Calculated properties

DFT-PBEsol gives ZrInN2 (space group P4/mmm) (1 + 1 superlattice) a calculated density of 7.800 g/cm^3, a mean nearest-neighbor separation of 2.299 Å, an a of 3.251 Å, a cell parameter along the c axis of 4.714 Å, a mean separation ⟨d⟩ between zirconium and its 6 closest neighbors of 2.318 Å and a mean separation ⟨d⟩ between indium and its 6 closest neighbors of 2.318 Å.
DFT-r2SCAN gives Ba2CaTeO6 (space group Fm-3m) a formation enthalpy of -2.6 eV per atom.
DFT-r2SCAN gives Na3Tl (space group Pm-3n) a magnetic moment per atom of 0.0 μB per atom.
DFT-r2SCAN predicts that AuTh2ON (space group I-4m2) has a formation enthalpy of -2.1 eV per atom.
r2SCAN+rVV10 predicts that LiPbF3 (space group R-3) has a calculated density of 5.93 g/cm^3, a formation energy with respect to competing phases of 175 meV/atom and a cohesive energy of 4.14 eV per atom.
rigid-ion Morse (force field) gives SnGe2SiO8 (space group Pmmm) a bulk modulus K of 269 GPa.
DFT-PBEsol gives rock-salt magnesium monoxide (+2.4% biaxial strain in the (001) plane) a lowest ω_opt(Γ) (< 0 if imaginary) of 312.1 cm^-1.
DFT-r2SCAN predicts that ordered LiI0.5Br0.5 (space group I-42d) has a calculated density of 3.18 g/cm^3, a formation energy with respect to competing phases of 8 meV/atom and a cohesive energy of 2.99 eV per atom.
VASP (PBEsol with hybrid band edges) predicts that SnS, doped with 10^18 cm⁻³ Na, grown at 550 °C with anion share 1 and 10^−2 bar of hydrogen, annealed at 250 °C (remark: hydrogen from H2 or its compound with the anion, whichever gives it the lower chemical potential) has a log10 of the p-type carrier density in 1/cm³ of 19.46, a log₁₀(compensating charge density/cm⁻³) of 13.02 and a supersaturation expressed as a chemical potential difference of -0.574 eV.
DFT-r2SCAN gives LaRuC2 (space group Amm2) a calculated density of 7.20 g/cm^3, a cohesive energy of 6.61 eV per atom and a Fermi-level density of states of 0.36 per eV per atom.
DFT-PBEsol gives SrCaMg4Sb4 (space group C2/m) a bulk modulus K of 42 GPa.
r2SCAN+rVV10 predicts that a nanosheet of 3R-MoSSe (2 layers) (remark: doubtful) has a surface ionization energy of 6.0 eV.
DFT-r2SCAN predicts that Na2HfF6 (space group P321) has a static dielectric constant κ of 5.
DFT-HSE06 predicts that lanthanum(III) fluoride (space group Pnma) has a calculated direct gap Eg^dir of 9.74 eV. Experiment gives LaF3 (P-3c1) a band gap of 9.7 eV.
DFT-HSE06 gives Swarts reagent (space group R3m) a calculated direct gap Eg^dir of 6.95 eV.
DFT-PBEsol gives NbSiC (space group P4/nmm) a lowest ω_opt(Γ) (< 0 if imaginary) of 113.8 cm^-1.
VASP (PBEsol with hybrid band edges) predicts that a 4H-SiC sample with 10^19.2 aluminum impurity atoms per cubic centimeter, grown at an anion share of 1 and a temperature of 1600 °C has a log10 of the p-type carrier density in 1/cm³ of 16.80, a log₁₀(compensating charge density/cm⁻³) of 15.95 and a supersaturation expressed as a chemical potential difference of -0.162 eV.
DFT-PBEsol predicts that wurtzite gallium mononitride (space group P63mc) (+1.5% biaxial strain in the (0001) plane) has an a of 3.230 Å, a cell parameter along the c axis of 5.147 Å, a calculated density of 5.978 g/cm^3, a mean nearest-neighbor separation of 1.957 Å, a shortest N nearest-neighbour distance of 1.957 Å and a longest N bond length in the first coordination shell of 1.964 Å. Experiment gives unstrained GaN (wurtzite, P63mc) a density of 6.1 g/cm³ (300 K). Experiment gives unstrained GaN (α, P63mc) a = 3.189, c = 5.184 Å.
DFT-r2SCAN predicts that LaCo2Ga2 (space group I4/mmm) has a calculated density of 7.39 g/cm^3, a formation energy with respect to competing phases of 145 meV/atom, a cohesive energy of 4.16 eV per atom and a Fermi-level density of states of 0.58 per eV per atom.
DFT-r2SCAN gives Hf2Ta5In (space group P4/mmm) a calculated density of 14.72 g/cm^3, a cohesive energy of 6.92 eV per atom and a Fermi-level density of states of 1.04 per eV per atom.
SCAN predicts that CsAu3Se2 (space group P-3m1) has an atomic volume of 31 A^3/atom. Measurements on it find a volume of 29.64 Å³/atom (diffraction).
DFT-r2SCAN predicts that SrMgGa3 (space group I-4m2) has a fraction of incident solar radiation absorbed by a flat surface of 42 %, a plasmonic quality factor −ε1/ε2 at 300 nm of 0.94, a power reflection coefficient at 300 nm of 65 % and a daylight transmittance at a film thickness of 10 nm of 17 %.
DFT-HSE06 predicts that Ni3Se2S4 (space group P21/c) has a calculated direct gap Eg^dir of 1.93 eV.
DFT-r2SCAN predicts that Mo2TaC2N (space group P-3m1) has a lowest ω_opt(Γ) (< 0 if imaginary) of 70.30 cm^-1.
HSEsol predicts that ordered W0.5Mo0.5O3 (space group P4mm) (+1.6% uniaxial strain along [100]) has a calculated VBM–CBM gap of 1.1 eV.
DFT-r2SCAN gives scandium orthoniobate (space group Pc) a calculated density of 5.07 g/cm^3 and a cohesive energy of 6.97 eV per atom.
DFT-r2SCAN predicts that WNiB2 (space group Pnma) has an atomic volume of 9 A^3/atom.
PBE+D3(BJ) gives a nanosheet of TiMoS4 (space group Pm) (1 layer) a cleavage energy of 0.6 J/m².
r2SCAN+rVV10, harmonic gives CsRbPtP2 (space group Cmcm) (element: Rb) a single-axis r.m.s. atomic displacement √⟨u²⟩ of Rb at T = 298 K (r2SCAN with van der Waals correction) of 0.165 Å.
DFT-r2SCAN gives KCuTe (space group P63/mmc) an atomic volume of 29 A^3/atom. Experiment gives it a volume of 28.57 Å³/atom (diffraction).
DFT-r2SCAN gives CsLiFe2O4 (space group Pma2) a calculated density of 4.21 g/cm^3, a formation energy with respect to competing phases of 46 meV/atom and a cohesive energy of 4.67 eV per atom.
PBEsol, quasi-harmonic to first order predicts that RhNbO4 (space group Imma) has a direction-averaged linear CTE at 300 K from PBEsol of 2.9 ×10⁻⁶ K⁻¹, a DFT-PBEsol average linear TEC in the range 300–1000 K of 4.3 ×10⁻⁶ K⁻¹ and an average Grüneisen parameter at 300 K (PBEsol) of 0.61.